Calculated properties

r2SCAN+U shifted to the HSE06 gap run on Mg2Fe7O12 [C2/c] finished: n_∞ = 2.27, ion-clamped dielectric constant = 5.14, index of refraction at 589 nm = 2.21, zero-frequency electronic birefringence Δn(0) = 0.106, Δn at 589 nm = 0.493, photon energy at which the direct absorption coefficient reaches 1 μm⁻¹ = 1.57 eV
r2SCAN+D3(BJ) run on tribromofluoromethane (CBr3F) [Pnma], at 1.5 GPa finished: unit-cell parameter a = 8.068 Å, b = 9.355 Å, lattice constant c = 6.148 Å, calculated density = 3.875 g/cc, mean nearest-neighbor separation = 1.697 Å, shortest F–neighbor distance in the first coordination shell = 1.339 Å; vs experiment: CBr3F (Pnma): a = 8.493, b = 9.644, c = 6.227 Å (1.5 K, powder neutron diffraction, on the paper's own axes)
HSE06+SOC run on Ca2YBiO6 [R3], electrons finished: S at carrier concentration 1e+18 cm⁻³ and T = 300 K = -442 μV/K, S at carrier concentration 1e+19 cm⁻³ and T = 300 K = -250 μV/K, S at carrier concentration 1e+20 cm⁻³ and T = 300 K = -105 μV/K, S at carrier concentration 1e+21 cm⁻³ and T = 300 K = -64 μV/K
HISS+SOC run on SrAuSn3 [I4mm] finished: DOS near E_F (about ±0.2 eV) = 0.223 states/eV per atom
HSE06 run on anatase titania, defect pair of O-site F and Ti-site Y finished: binding energy E_b (positive = bound) for F_O^{+} + Y_Ti^{0} → (F_O–Y_Ti)^{+} = 0.40 eV, binding energy E_b (positive = bound) for F_O^{+} + Y_Ti^{-} → (F_O–Y_Ti)^{0} = 0.50 eV
r²SCAN run on Ag8InSn2 [C2/m] (remark: without LO-TO splitting) finished: ω_max(Γ) = 136 1/cm
r2SCAN+rVV10 run on Rb2SrCdP2 [Pmc21] finished: m_e* (DOS) = 0.20 m0, effective density of states in the conduction band at 300 K = 2.3e+18 cm⁻³, energy separation to the next conduction band = 1.14 eV, hole effective mass m_p* = 1.3 m0, DOS effective mass m*_DOS (holes) = 2.7 m0, effective density of states in the valence band at 300 K = 1.1e+20 cm⁻³
HSE06 run on CaAgAs [Pnma] finished: theoretical direct band gap = 0.33 eV
r²SCAN run on ordered K0.5Li0.5HgF4 [P-1] finished: formation energy relative to the convex hull = 44 meV/atom, energy of cohesion = 2.75 eV atom⁻¹, calculated density = 5.53 g/cc, formation energy per atom including spin-orbit coupling = -1.890 eV atom⁻¹
r²SCAN run on Ca3HfZr2N6 [C2/m] finished: formation energy relative to the convex hull = 1 meV/atom, energy of cohesion = 6.18 eV atom⁻¹, calculated density = 5.93 g/cc, formation energy per atom including spin-orbit coupling = -1.783 eV atom⁻¹
r²SCAN run on Ba7Al13(10-10) surface [P-3m1], terminated by Ba2Al (out of Ba3Al) over 2 Al finished: WF = 2.38 eV
r²SCAN run on YWGe3 [P63/mmc] finished: reflection dip wavelength λ_dip = 660 nm, dip reflectance = 46 %
MS0 run on chromium monoboride (CrB) [P63/mmc] finished: DOS near E_F (about ±0.2 eV) = 0.675 states/eV per atom, Fermi-surface average of v_F = 2.891 10⁵ m/s
r2SCAN+rVV10 run on Na3La2ScSe6 [C2/m] finished: average partial charge on sodium by Bader partitioning = 0.86 e, average partial charge on lanthanum by Bader partitioning = 1.83 e, average partial charge on scandium by Bader partitioning = 1.83 e, average partial charge on selenium by Bader partitioning = -1.35 e
HSE06 run on Bi7Ta3O18 [P1], O-site N, site at 0.12 0.51 0.43, multiplicity 1, Wyckoff letter a finished: (+/-) CTL above the VBM = 0.93 eV, (+/-) CTL below the CBM = 2.73 eV
r²SCAN run on Ba2PdTaO6 [Fm-3m] finished: ε_2^inter(0.5 eV) = 18, ε_2^inter(0.75 eV) = 9.8, ε_2^inter(1 eV) = 0.50, ε_2^inter(1.25 eV) = 0.13, ε_2^inter(1.5 eV) = 0.18, ε_2^inter(2 eV) = 0.61
HSE06 run on BaLi2AgZn [I4mm] finished: mean atomic volume = 26.1 Å³/atom
r²SCAN run on Rh5Be6Zn [Immm] finished: average partial charge on rhodium by Bader partitioning = -1.88 e, average partial charge on beryllium by Bader partitioning = 1.55 e, average partial charge on zinc by Bader partitioning = 0.07 e
r2SCAN+rVV10 run on KAgCdSe2 [Cmme] finished: formation energy relative to the convex hull = 41 meV/atom, energy of cohesion = 2.92 eV atom⁻¹, calculated density = 5.06 g/cc
r²SCAN run on AgSnTlS3 [Cmcm], +0.8% biaxial strain in the (001) plane finished: longest center-to-vertex distance in the Sn coordination polyhedron = 3.040 Å, relative change in the (001) interplanar spacing = -0.459 %
HSE06 run on ordered Cd0.8Zn0.2Te [R3m] finished: theoretical VBM–CBM gap = 1.57 eV; vs experiment: Cd0.8Zn0.2Te (alloy, F-43m): optical gap 1.57 eV (300 K, transmission cut-on energy, optical transmission)
r2SCAN+rVV10 run on CsZnScS3 [Cmcm] finished: formation energy relative to the convex hull = 0.0 meV/atom, energy of cohesion = 4.35 eV atom⁻¹, calculated density = 3.82 g/cc
r2SCAN with HSE06 band edges run on trirutile-type lithium hexafluorogermanate, F-site S, lattice site 8j, frac. coords. 0.31 0.31 0.35, grown under conditions where the defect forms most readily (remark: further charges may be stable) finished: E_form (E_F at midgap) = 2.88 eV
HSE06 run on C13H20ClGaN2O2 [P-1] finished: theoretical VBM–CBM gap = 3.92 eV
r²SCAN run on Na6U2Mo4O21 [P-1] finished: bulk modulus B = 42 GPa
r²SCAN run on Ti3Pt2PdGa2Al [Amm2] finished: mean atomic volume = 15.5 Å³/atom
r²SCAN run on Ca5TiSn4(BO3)10 [P-1] finished: average partial charge on calcium by Bader partitioning = 1.67 e, average partial charge on titanium by Bader partitioning = 2.44 e, average partial charge on tin by Bader partitioning = 2.66 e, average partial charge on boron by Bader partitioning = 2.42 e, average partial charge on oxygen by Bader partitioning = -1.52 e
r²SCAN run on YPt8P2 [C2/m] finished: bulk modulus B = 197 GPa
HSE06+SOC run on BaAl2As2 [P21/c], hole carriers finished: S at carrier concentration 1e+18 cm⁻³ and T = 600 K = 632 μV/K, S at carrier concentration 1e+19 cm⁻³ and T = 600 K = 434 μV/K, S at carrier concentration 1e+20 cm⁻³ and T = 600 K = 240 μV/K, S at carrier concentration 1e+21 cm⁻³ and T = 600 K = 77 μV/K
r2SCAN with HSE06 band edges run on MgCd3O4 [P-43m], O vacancy (remark: further charges may be stable) finished: zero-phonon line energy E_ZPL for capture of a hole by the defect with charge 0 = 1.20 eV, lattice relaxation energy for hole capture by the 0 charge state = 0.42 eV, average phonon energy ⟨ħω⟩ for hole trapping at a defect of charge 0 = 30 meV, lower bound on the electron–phonon coupling strength (Huang–Rhys S) for hole capture at defect charge 0 = 14.2, classical energy barrier for hole capture by multiphonon emission at charge 0 = 0.36 eV, emission peak energy for radiative hole capture in charge state 0 = 0.78 eV
HSE06+SOC run on ordered Sr0.5Ca0.5MgSn [P3m1], hole carriers finished: S at carrier concentration 1e+18 cm⁻³ and T = 600 K = -41 μV/K, S at carrier concentration 1e+19 cm⁻³ and T = 600 K = -40 μV/K, S at carrier concentration 1e+20 cm⁻³ and T = 600 K = -31 μV/K, S at carrier concentration 1e+21 cm⁻³ and T = 600 K = 37 μV/K
r2SCAN+rVV10 run on Ag(111)–pseudobrookite-structured Ta3N5(110) interface (remark: this method failed its lab check) finished: work of separation (WoS) = 1.02 J m⁻², interfacial work of adhesion (bounded above by 2γ of the metal) = 1.02 J m⁻², Young–Dupré contact angle = 100 °